Computed values

CoMn2S3 (space group Pmmn) / r2SCAN+rVV10 / largest atom-resolved magnetic moment 4.10 μB / μ0M 0.00 T / magnitude of the spin polarization at the Fermi level 0.00 %
CeIrGe3 (space group I4mm) / r2SCAN / largest atom-resolved magnetic moment 0.97 μB / μ0M 0.00 T / magnitude of the spin polarization at the Fermi level 0.00 % / magnetic energy difference ΔE = E_other − EFM (lowest-energy other order) -4 meV per magnetic atom; vs measured: ordered moment 0.62 μB (for Ce, 1.5 K, powder neutron diffraction)
YbV4O8 (space group P21/c) / r2SCAN / largest atom-resolved magnetic moment 1.36 μB / μ0M 0.50 T / magnetic energy difference ΔE = E_other − EFM (lowest-energy other order) -14 meV per magnetic atom
BaHg3Sc2Os2O12 (space group Pn-3) / r2SCAN+rVV10 / largest atom-resolved magnetic moment 1.25 μB / μ0M 0.00 T / magnetic energy difference ΔE = E_other − EFM (lowest-energy other order) -118 meV per magnetic atom
NbSeS (space group Pnnm) / r2SCAN+rVV10 (remark: the magnetic order is undecided) / largest atom-resolved magnetic moment 0.45 μB / μ0M 0.15 T / magnitude of the spin polarization at the Fermi level 67 % / magnetic energy difference ΔE = E_other − EFM (lowest-energy other order) 0.0 meV per magnetic atom
VWO4 (space group Cmmm) / r2SCAN+U / largest atom-resolved magnetic moment 1.55 μB / μ0M 0.53 T / magnetic energy difference ΔE = E_other − EFM (lowest-energy other order) 2 meV per magnetic atom
Sr16Cr7TiSb8O48 (space group I4/m) / r2SCAN+U (remark: the magnetic order is undecided) / largest atom-resolved magnetic moment 2.53 μB / μ0M 0.26 T / magnitude of the spin polarization at the Fermi level 100 % / magnetic energy difference ΔE = E_other − EFM (lowest-energy other order) 4 meV per magnetic atom
rhombohedral BiFeO3 / r2SCAN / largest atom-resolved magnetic moment 3.75 μB / μ0M 0.00 T / magnetic energy difference ΔE = E_other − EFM (lowest-energy other order) -280 meV per magnetic atom; vs measured: ordered moment 3.75 μB (R3c, for Fe); BiFeO3 (R3c): saturation magnetisation 0.03213 T (298 K, weak ferromagnetism of thin film, fields up to 10 kOe, VSM)
Co3P (space group P4/nmm) / r2SCAN (remark: the magnetic order is undecided) / largest atom-resolved magnetic moment 2.02 μB / μ0M 0.55 T / magnitude of the spin polarization at the Fermi level 29 % / magnetic energy difference ΔE = E_other − EFM (lowest-energy other order) -1 meV per magnetic atom
WO2F (space group I4/mcm) / PBE0 / largest atom-resolved magnetic moment 0.41 μB / μ0M 0.00 T
Ti2Ge (space group I4/mmm) / r2SCAN / largest atom-resolved magnetic moment 0.59 μB / μ0M 0.00 T / magnitude of the spin polarization at the Fermi level 0.00 % / magnetic energy difference ΔE = E_other − EFM (lowest-energy other order) -10 meV per magnetic atom
monoclinic FeGe / r2SCAN / largest atom-resolved magnetic moment 2.56 μB / μ0M 0.94 T / magnitude of the spin polarization at the Fermi level 22 % / magnetic energy difference ΔE = E_other − EFM (lowest-energy other order) 28 meV per magnetic atom; vs measured: ordered moment 0.98 μB (monoclinic (CoGe type), for Fe, 20 K, 2a site, average over incommensurate modulation); FeGe (B20, P213): saturation moment per atom 0.5 μB (bulk, field-saturated helimagnet)
MnSi2 (space group Cmcm) / r2SCAN / largest atom-resolved magnetic moment 1.66 μB / μ0M 0.00 T / magnitude of the spin polarization at the Fermi level 0.00 % / magnetic energy difference ΔE = E_other − EFM (lowest-energy other order) -34.9 meV per magnetic atom
Mn3InC (space group Pm-3m) / r2SCAN (remark: the magnetic order is undecided) / largest atom-resolved magnetic moment 3.20 μB / μ0M 0.00 T / magnitude of the spin polarization at the Fermi level 0.00 % / magnetic energy difference ΔE = E_other − EFM (lowest-energy other order) -1 meV per magnetic atom
LiCrB2O5(OH) (space group Cc) / r2SCAN+U / largest atom-resolved magnetic moment 1.73 μB / μ0M 0.28 T / magnetic energy difference ΔE = E_other − EFM (lowest-energy other order) 4 meV per magnetic atom
ScTi(BO3)2 (space group P-1) / HSE06 / largest atom-resolved magnetic moment 0.74 μB / μ0M 0.00 T / magnetic energy difference ΔE = E_other − EFM (lowest-energy other order) -1 meV per magnetic atom
La3FeAl2O9 (space group P-3c1) / r2SCAN+U / largest atom-resolved magnetic moment 3.99 μB / μ0M 0.00 T / magnetic energy difference ΔE = E_other − EFM (lowest-energy other order) -6 meV per magnetic atom
Y2CuHfO6 (space group C2/c) / r2SCAN / largest atom-resolved magnetic moment 0.51 μB / μ0M 0.00 T / magnetic energy difference ΔE = E_other − EFM (lowest-energy other order) -96.7 meV per magnetic atom
VTe2 (space group C2/m) / r2SCAN+rVV10 (remark: the magnetic order is undecided) / largest atom-resolved magnetic moment 1.56 μB / μ0M 0.20 T / magnitude of the spin polarization at the Fermi level 57 % / magnetic energy difference ΔE = E_other − EFM (lowest-energy other order) 3 meV per magnetic atom
MoO (space group P-1) / r2SCAN / largest atom-resolved magnetic moment 0.54 μB / μ0M 0.00 T / magnitude of the spin polarization at the Fermi level 0.00 % / magnetic energy difference ΔE = E_other − EFM (lowest-energy other order) -23 meV per magnetic atom
Cu2TiO4 (space group I41/a) / r2SCAN+U (remark: the magnetic order is undecided) / largest atom-resolved magnetic moment 0.63 μB / μ0M 0.35 T / magnetic energy difference ΔE = E_other − EFM (lowest-energy other order) 1 meV per magnetic atom
Fe3Si (space group P6_3/mmc) / r2SCAN / largest atom-resolved magnetic moment 2.51 μB / μ0M 1.82 T / magnitude of the spin polarization at the Fermi level 17 %; vs measured: Fe3Si (Fm-3m): ordered moment 2.4 μB (for Fe), saturation magnetisation 1.24 T
Rb7Li5Cd3Mn2Fe2Se14 (space group C2) / r2SCAN+rVV10 / largest atom-resolved magnetic moment 4.16 μB / μ0M 0.00 T / magnetic energy difference ΔE = E_other − EFM (lowest-energy other order) -260 meV per magnetic atom
TlBa4Mo5O20 (space group I41/a) / r2SCAN+U / largest atom-resolved magnetic moment 0.27 μB / μ0M 0.00 T / magnetic energy difference ΔE = E_other − EFM (lowest-energy other order) -12 meV per magnetic atom
SrCu4F12 (space group Im-3) / r2SCAN / largest atom-resolved magnetic moment 0.94 μB / μ0M 0.00 T / magnitude of the spin polarization at the Fermi level 0.00 %
CrIn31P32 (space group Cmm2) / r2SCAN+rVV10 / largest atom-resolved magnetic moment 2.76 μB / μ0M 0.02 T / magnetic energy difference ΔE = E_other − EFM (lowest-energy other order) 3 meV per magnetic atom
Mn3IrAl2 (space group Amm2) / r2SCAN / largest atom-resolved magnetic moment 3.54 μB / μ0M 0.00 T / magnitude of the spin polarization at the Fermi level 0.00 % / magnetic energy difference ΔE = E_other − EFM (lowest-energy other order) -158.9 meV per magnetic atom
Gd2Ni2O5 (space group P4/mmm) / r2SCAN+U / largest atom-resolved magnetic moment 6.96 μB / μ0M 0.00 T / magnetic energy difference ΔE = E_other − EFM (lowest-energy other order) -92 meV per magnetic atom
Y4TeS2 (space group R-3m) / r2SCAN+D4 (remark: the magnetic order is undecided) / largest atom-resolved magnetic moment 0.04 μB / μ0M 0.01 T / magnitude of the spin polarization at the Fermi level 50 % / magnetic energy difference ΔE = E_other − EFM (lowest-energy other order) 3 meV per magnetic atom
Cu3MoO6 (space group Pa-3) / r2SCAN / largest atom-resolved magnetic moment 0.59 μB / μ0M 0.00 T / magnetic energy difference ΔE = E_other − EFM (lowest-energy other order) -31 meV per magnetic atom
Ti6IrCu (space group P21/m) / r2SCAN (remark: the magnetic order is undecided) / largest atom-resolved magnetic moment 0.48 μB / μ0M 0.00 T / magnitude of the spin polarization at the Fermi level 0.00 % / magnetic energy difference ΔE = E_other − EFM (lowest-energy other order) -3 meV per magnetic atom
Li24CoNb7O32 (space group Cm) / HSEsol (remark: the magnetic order is undecided) / largest atom-resolved magnetic moment 1.54 μB / μ0M 0.04 T